{"formula": "AuMgSb", "sg": "#216", "case": "(1 1 0)-oriented surface, 9.1 Å thick film", "xc": "v2-sregTM", "density of states within about 0.2 eV of the Fermi energy [states/eV per atom]": 0.157}
{"formula": "chalcopyrite BeSiAs₂", "xc": "HSE06", "computed band gap [eV]": 1.64}
{"formula": "ilmenite-type MgGeO₃", "sg": "#148", "case": "free carriers (electrons)", "xc": "HSE06+SOC", "thermopower S with 1e+18 carriers/cm³ at room temperature [μV K⁻¹]": -358, "thermopower S with 1e+19 carriers/cm³ at room temperature [μV K⁻¹]": -173, "thermopower S with 1e+20 carriers/cm³ at room temperature [μV K⁻¹]": -50}
{"formula": "GdSi on diamond(001)", "xc": "r2SCAN", "interface energy [J/m²]": 3.94}
{"formula": "C₁₆H₂₈N₂NiO₈", "sg": "#2", "xc": "r2SCAN+rVV10", "Bader partial charge averaged over N sites [e]": -1.07, "Bader partial charge averaged over H sites [e]": 0.05, "Bader partial charge averaged over Ni sites [e]": 1.25, "Bader partial charge averaged over C sites [e]": 0.56, "Bader partial charge averaged over O sites [e]": -1.20}
{"formula": "K2FeGeTe4", "sg": "I-42m", "xc": "r2SCAN", "remark": "without LO-TO splitting", "highest-frequency Γ mode without LO–TO splitting [1/cm]": 254}
{"formula": "Sb3AsSe6", "sg": "P21/m", "case": "sheet, 1 layer", "xc": "r2SCAN+D3(BJ)", "cleavage energy E_cl [J/m²]": 0.45}
{"formula": "Pd₆Ce₆P₁₇", "sg": "#217", "xc": "r2SCAN", "lightness in the CIE L*a*b* color space": 73, "CIELAB a*": -1, "colour coordinate b*": 0.00, "colour coordinate C* (CIELAB)": 1}
{"formula": "ZrNb8", "sg": "R-3", "xc": "r2SCAN with the coupling to phonons", "linear specific heat coefficient at the r2SCAN level [mJ/(mol K²)]": 104.36}
{"formula": "AlGaAs (Al content 50%)/In₀.₁₂₅Al₀.₈₇₅As₀.₆₂₅P₀.₃₇₅, strained to GaAs (110)", "xc": "HSE06+SOC", "CBM of In₀.₁₂₅Al₀.₈₇₅As₀.₆₂₅P₀.₃₇₅ relative to Al₀.₅Ga₀.₅As [eV]": -0.291, "VBM of Al₀.₅Ga₀.₅As relative to In₀.₁₂₅Al₀.₈₇₅As₀.₆₂₅P₀.₃₇₅ [eV]": 0.348, "computed band gap of Al₀.₅Ga₀.₅As [eV]": 1.943, "computed band gap of In₀.₁₂₅Al₀.₈₇₅As₀.₆₂₅P₀.₃₇₅ [eV]": 2.000}
{"formula": "Sn₃CoCu₂S₈", "sg": "#166", "xc": "r2SCAN", "unsigned quadrupole coupling constant (QCC) of Co [MHz]": 6.81, "highest-frequency Co NQR line [MHz]": 1.46, "zz component of the Sn electric-field-gradient tensor in its principal axis system [×10²¹ V/m²]": -3.78, "EFG asymmetry (Sn)": 1}
{"formula": "Cu₈Pt", "sg": "#139", "case": "(0 0 1)-oriented surface, 5.4 Å thick film", "xc": "HSE06", "remark": "doubtful", "work function φ [eV]": 4.52}
{"formula": "InTi₄PN₂", "sg": "#187", "xc": "r2SCAN", "ħω_p [eV]": 2.73, "root-mean-square Fermi velocity [×10⁵ m/s]": 3.11, "figure of merit ρ_0λ [×10⁻¹⁶ Ω m²]": 22.7, "minimum plasma frequency [eV]": 2.60, "maximum Drude plasma frequency [eV]": 2.98, "ρ × λ (best axis) [×10⁻¹⁶ Ω m²]": 20.9}
{"formula": "In₂NiCa", "sg": "#63", "xc": "r2SCAN", "electron–phonon coupling constant λ": 0.28, "relative contribution of the three lowest phonon branches to λ [%]": 26, "T_c [K]": 0.00, "superconducting Tc from anisotropic theory [K]": 0.00, "renormalized Sommerfeld coefficient γ_0(1 + λ_ep) [mJ/(K² mol of formula units)]": 5.5, "sum of the spin-up and spin-down DOS at the Fermi energy [per eV per atom]": 0.46}
{"formula": "L21 SnPd₂Tb", "xc": "PBEsol", "length of lattice vector a [Å]": 6.697, "crystallographic density D_x [g cm⁻³]": 10.85, "mean nearest-neighbour distance [Å]": 2.900, "shortest interatomic contact [Å]": 2.900, "experiment": "a = 6.736 Å (diffraction)"}
{"formula": "KBaVO4", "sg": "Pnma", "xc": "r2SCAN shifted to the HSE06 gap", "refractive index n_a at 589 nm": 1.88, "index of refraction along b at a wavelength of 589 nm": 1.88, "refractive index along the c axis at 589 nm": 1.87}
{"formula": "kyawthuite (BiSbO4)", "sg": "C2/c", "case": "O vacancy, site 8f at 0.1 0.09 0.96", "xc": "HSE06", "remark": "further charges may be stable", "E(+2/0) - E_VBM [eV]": 2.46, "E_CBM - E(+2/0) [eV]": 1.84, "E(0/-2) - E_VBM [eV]": 3.72, "E_CBM - E(0/-2) [eV]": 0.57}
{"formula": "VRu2Si", "sg": "Fm-3m", "case": "at 7.5 GPa", "xc": "HISS", "remark": "not the ground state", "computed band gap [eV]": 0.00}
{"formula": "Ag2GaBS4", "sg": "I-4", "xc": "r2SCAN", "remark": "signs depend on the cell's orientation", "ionic contribution to the Pockels coefficient r41 [pm/V]": -1.18, "ionic contribution to the Pockels coefficient r63 [pm/V]": -0.79, "ionic contribution to the Pockels coefficient r51 [pm/V]": -0.04, "ionic contribution to the Pockels coefficient r13 [pm/V]": -0.04}
{"formula": "Au5Sn", "sg": "R32", "case": "+1.5% uniaxial strain along [0001], other dimensions held", "xc": "r2SCAN", "frequency of the lowest Γ-point optical mode (negative values denote imaginary frequencies) [1/cm]": 29.08}
{"formula": "Ir5Ni", "sg": "P4/mmm", "case": "+2% biaxial strain in the (110) plane", "xc": "HSE06", "atomic volume [Å^3/atom]": 13.7}
{"formula": "TeS", "sg": "#1", "xc": "r2SCAN+rVV10", "energy above the hull (EAH) [meV per atom]": 38, "atomization energy per atom [eV per atom]": 2.75, "crystallographic density D_x [g cm⁻³]": 4.64, "formation energy per atom including spin-orbit coupling [eV per atom]": 0.039}
{"formula": "ZnCuCo₂Sc₄", "sg": "#166", "xc": "r2SCAN", "ħω_p [eV]": 4.49, "root-mean-square Fermi velocity [×10⁵ m/s]": 4.62, "figure of merit ρ_0λ [×10⁻¹⁶ Ω m²]": 12.2, "minimum plasma frequency [eV]": 4.33, "maximum Drude plasma frequency [eV]": 4.57, "ρ × λ (best axis) [×10⁻¹⁶ Ω m²]": 11.6}
{"formula": "La₂CaSbN", "sg": "#123", "xc": "PBEsol", "C33 [GPa]": 125.5, "C44 [GPa]": 45.78, "unscreened plasma energy averaged over polarisation directions [eV]": 4.340, "ω_p (basal plane) [eV]": 4.290, "Drude plasma energy ħω_p along the c axis [eV]": 4.439, "product of resistivity and electron mean free path, averaged over directions [10⁻¹⁶ Ω m²]": 14.23}